DFT results

MgNbRuIr in F-43m; r2SCAN meta-GGA; ΔE_hull: 0.0 meV/atom; energy of cohesion: 5.93 eV per atom; electronic DOS g(EF): 0.03 per eV per atom; bare Sommerfeld coefficient: 0.24 mJ/(mol K²); crystallographic density Dx: 11.2 g/cm^3; ΔEf with SOC: -0.534 eV per atom
a-HfYSiON (26.9 at.% Hf, 5.5 at.% Y, 4 at.% Si, 50.9 at.% O and 12.7 at.% N); r²SCAN+rVV10 (remark: a learned potential made the glass); vibrational entropy (300 K): 2.41 k_B per atom; zero point energy EZP: 70.6 meV/atom
amorphous indium tin zinc tungsten oxide (Sn/(In+Sn+Zn+W) = 0.23, Zn/(In+Sn+Zn+W) = 0.22, W/(In+Sn+Zn+W) = 0.14); r²SCAN+rVV10 (remark: a learned potential made the glass); vibrational entropy (300 K): 2.62 k_B per atom; zero point energy EZP: 64.8 meV/atom
La5Sn2Se2 in Cmce; r²SCAN+rVV10; ΔE_hull: 104 meV/atom; energy of cohesion: 5.13 eV per atom; electronic DOS g(EF): 0.65 per eV per atom; bare Sommerfeld coefficient: 13.86 mJ/(mol K²); crystallographic density Dx: 6.71 g/cm^3; ΔEf with SOC: -1.408 eV per atom
hexagonal TiSe in P6̄m2, #187; PET-OMAD-S (machine-learned potential); absolute entropy at 298.15 K: 53.04 J/(mol K)
triclinic NiPt₂Si₂ in P1̄, #2; r2SCAN meta-GGA; ΔE_hull: 103 meV/atom; energy of cohesion: 5.64 eV per atom; electronic DOS g(EF): 0.46 per eV per atom; bare Sommerfeld coefficient: 5.40 mJ/(mol K²); crystallographic density Dx: 11.87 g/cm^3; ΔEf with SOC: -0.548 eV per atom
tetragonal Ti₃MnFe₂ in P4/mmm, #123; PBEsol+DMFT; electronic specific heat coefficient: 22.110 mJ/(mol K²)
tetragonal Zr₄MoN₄ in I4/m, #87, (001)-plane biaxial strain: +0.75%; PBEsol+DMFT; electronic specific heat coefficient: 6.768 mJ/(mol K²)
RbLiS in P4/nmm; PET-OMAD-S (machine-learned potential); absolute entropy at 298.15 K: 98.49 J/(mol K)
ZrRhPt in P63/mmc; r2SCAN meta-GGA; ΔE_hull: 54 meV/atom; energy of cohesion: 6.56 eV per atom; electronic DOS g(EF): 0.56 per eV per atom; bare Sommerfeld coefficient: 3.96 mJ/(mol K²); crystallographic density Dx: 13.04 g/cm^3; ΔEf with SOC: -0.940 eV per atom
trigonal Hf₂CuZn₆ in P3̄m1, #164; r2SCAN meta-GGA; ΔE_hull: 61 meV/atom; energy of cohesion: 3.00 eV per atom; electronic DOS g(EF): 0.58 per eV per atom; bare Sommerfeld coefficient: 12.33 mJ/(mol K²); crystallographic density Dx: 9.76 g/cm^3; ΔEf with SOC: -0.174 eV per atom
rhombohedral FeCu₂Al₄ in R3̄m, #166; r2SCAN meta-GGA; ΔE_hull: 0.0 meV/atom; energy of cohesion: 4.09 eV per atom; electronic DOS g(EF): 0.27 per eV per atom; bare Sommerfeld coefficient: 4.48 mJ/(mol K²); crystallographic density Dx: 4.99 g/cm^3
tetragonal SrFeB (100) surface in P4/nmm, #129, 7.4 Å thick; PBEsol+DMFT; electronic specific heat coefficient: 13.950 mJ/(mol K²)
a-SiMgON (37.2 at.% Si, 5.6 at.% Mg, 11.4 at.% O and 45.7 at.% N); r²SCAN+rVV10 (remark: a learned potential made the glass); vibrational entropy (300 K): 1.34 k_B per atom; zero point energy EZP: 107 meV/atom
NbPtZn in P-6m2; PBEsol+DMFT; electronic specific heat coefficient: 3.168 mJ/(mol K²)
Cu3Au-type Ni₃In; PBEsol+DMFT; electronic specific heat coefficient: 26.688 mJ/(mol K²); vs lab value: Ni3In (P63/mmc): Sommerfeld coefficient 51.6 mJ/(mol K²) (with the phonons' share taken from Ni₃Sn, at a low temperature, from the heat capacity, on a sintered polycrystal)
SrAu4Ga8Si in P4mm; r2SCAN meta-GGA; ΔE_hull: 8 meV/atom; energy of cohesion: 3.40 eV per atom; electronic DOS g(EF): 0.31 per eV per atom; bare Sommerfeld coefficient: 10.4 mJ/(mol K²); crystallographic density Dx: 8.92 g/cm^3; ΔEf with SOC: -0.361 eV per atom
monoclinic Ca₂Pt₃O₈ in C2/m, #12; r2SCAN meta-GGA; isochoric molar heat capacity at 50 K: 34 J/(mol K); isochoric molar heat capacity at 100 K: 92 J/(mol K); isochoric molar heat capacity at 200 K: 186 J/(mol K); isochoric molar heat capacity at 298 K: 242 J/(mol K); isochoric molar heat capacity at 600 K: 299 J/(mol K); isochoric molar heat capacity at 1000 K: 315 J/(mol K)
tetragonal Ni₂Al in I4/mmm, #139, using the Pt₂Al cell parameters; PBEsol+DMFT; electronic specific heat coefficient: 8.358 mJ/(mol K²)
rhombohedral Co₃Si₅ in R3̄m, #166; PET-MAD, harmonic, at constant volume, on a structure that the potential relaxed and DFT didn't; harmonic heat capacity at 298 K by a learned potential: 169.6 J/(mol K)
amorphous Fe63Co19B18; r2SCAN meta-GGA (remark: a learned potential made the glass); vibrational entropy (300 K): 3.05 k_B per atom; zero point energy EZP: 47.3 meV/atom
hexagonal CaAg₃Ga₂ in P6/mmm, #191; r2SCAN meta-GGA; ΔE_hull: 73 meV/atom; energy of cohesion: 2.96 eV per atom; electronic DOS g(EF): 0.38 per eV per atom; bare Sommerfeld coefficient: 5.34 mJ/(mol K²); crystallographic density Dx: 7.02 g/cm^3
tetragonal Sr₂Pd₃Sn₄Bi in P4̄m2, #115; r2SCAN meta-GGA; ΔE_hull: 112 meV/atom; energy of cohesion: 3.71 eV per atom; electronic DOS g(EF): 0.37 per eV per atom; bare Sommerfeld coefficient: 8.8 mJ/(mol K²); crystallographic density Dx: 7.76 g/cm^3; ΔEf with SOC: -0.570 eV per atom
hexagonal TiCo₆Si₆ in P6/mmm, #191; PBEsol+DMFT; electronic specific heat coefficient: 31.49 mJ/(mol K²)